orthorhombic Ti3CoN (Cmcm) was studied in r²SCAN, where its largest magnetic moment from the spin density integrated over an atomic sphere equals 0.82 μ_B.
orthorhombic MnPS (Pmn21) was studied in r²SCAN, where its largest magnetic moment from the spin density integrated over an atomic sphere equals 3.71 μ_B and its stabilization energy of the best altermagnetic state over the best competing magnetic state equals -97 meV per magnetic atom.
Within r²SCAN, orthorhombic CaFe2SiC (Cmcm) is found to have a largest magnetic moment from the spin density integrated over an atomic sphere of 1.65 μ_B and a stabilization energy of the best altermagnetic state over the best competing magnetic state of -63 meV per magnetic atom.
Within r²SCAN, GdCoGa2 (Cmmm) is found to have a largest magnetic moment from the spin density integrated over an atomic sphere of 7.11 μ_B.
Within r²SCAN, tetragonal MnFeAl4 (P4/mmm) is found to have a largest magnetic moment from the spin density integrated over an atomic sphere of 2.89 μ_B.
monoclinic HgV2Se4 (C2/m) was studied in r²SCAN+rVV10, where its largest magnetic moment from the spin density integrated over an atomic sphere equals 1.26 μ_B.
Within r²SCAN+U, tetragonal Sr2FeO3Cl (P4/nmm) is found to have a largest magnetic moment from the spin density integrated over an atomic sphere of 3.77 μ_B. When Sr2FeO3Cl (P4/nmm) is measured, the ordered moment is 3.929 μB (for Fe, 4 K, neutron powder diffraction).
Within r²SCAN, Cu3ScO6 (Cmmm) is found to have a largest magnetic moment from the spin density integrated over an atomic sphere of 0.92 μ_B and a stabilization energy of the best altermagnetic state over the best competing magnetic state of -28 meV per magnetic atom.